According to HSE, TaAg2LiSe4 in I-4, #82 (uniaxially strained by -4.5% along [100]) has a lattice constant c of 11.90 Å, a density of 5.714 g/cm³, a mean distance to the nearest neighbour of 2.488 Å, a shortest distance from Li to its first shell of neighbours of 2.553 Å, a longest distance from Li to its first shell of neighbours of 2.560 Å and a mean transverse strain of 1.844 %.
At the HSE06+D3 level, AlGa3Se3S in P3m1, #156 (+0.75% biaxial strain parallel to (0001)) (remark: doubtful: two programs disagree under rev-vdW-DF2) shows a lattice constant c of 32.57 Å.
At the r²SCAN level, KIBr2 in R-3m, #166 (remark: doubtful: two programs disagree under PBEsol) shows a lattice constant c of 12.99 Å.
According to GGA-PBEsol, HfFe6Ge6 in P6/mmm (-1.6% biaxial strain in the (10-10) plane) has a lattice constant c of 7.824 Å, a density of 9.461 g/cm³, a mean distance to the nearest neighbour of 2.447 Å, a shortest distance from Ge to its first shell of neighbours of 2.412 Å, a longest distance from Ge to its first shell of neighbours of 2.672 Å and a strain normal to the (10-10) plane of 1.367 %. In experiments on unstrained HfFe6Ge6 (P6/mmm), a = 5.059, c = 8.046 Å (powder X-ray diffraction).
At the r²SCAN+rVV10 level, C3H12AlN in R3m (remark: doubtful) shows a lattice constant c of 6.508 Å.
According to r²SCAN, In4BAs3Sb2 in R3m (+1% biaxial strain in the (11-20) plane) has a lattice constant c of 53.45 Å, a density of 5.539 g/cm³, a mean distance to the nearest neighbour of 2.558 Å, a shortest distance from Sb to its first shell of neighbours of 2.295 Å, a longest distance from Sb to its first shell of neighbours of 2.868 Å and a strain normal to the (11-20) plane of -0.778 %.
At the r²SCAN level, SnHgCuAgTe4 in I-4, #82 (uniaxially strained by +3% along [100]) shows a lattice constant c of 12.34 Å, a density of 6.447 g/cm³, a mean distance to the nearest neighbour of 2.668 Å, a shortest distance from Hg to its first shell of neighbours of 2.877 Å, a longest distance from Hg to its first shell of neighbours of 2.878 Å and a mean transverse strain of -1.167 %.
At the HSE level, NaHCl2 in Pnnm (+1.5% uniaxial strain along [010]) (remark: doubtful: two programs disagree under PBEsol) shows a lattice constant c of 4.191 Å.
According to HSE, NaKFrP in P-3m1, #164 (remark: doubtful: two programs disagree under PBEsol) has a lattice constant c of 13.86 Å.
According to GGA-PBEsol, Co8Fe in I4/mmm, #139 (uniaxially strained by +2% along [100]) has a lattice constant c of 3.420 Å, a density of 9.206 g/cm³, a mean distance to the nearest neighbour of 2.429 Å, a shortest distance from Co to its first shell of neighbours of 2.415 Å, a longest distance from Co to its first shell of neighbours of 2.552 Å and a mean transverse strain of -0.596 %.
At the HSE level, Ba2SeH2 in I4/mmm, #139 (-0.5% biaxial strain parallel to (100)) shows a lattice constant c of 13.77 Å, a density of 4.910 g/cm³, a mean distance to the nearest neighbour of 2.797 Å, a shortest distance from Ba to its first shell of neighbours of 2.625 Å, a longest distance from Ba to its first shell of neighbours of 2.630 Å and a strain normal to the (100) plane of 0.189 %.
At the r²SCAN level, Au4Sc3 in I4/mmm, #139 (remark: doubtful: two programs disagree under PBEsol) shows a lattice constant c of 21.18 Å.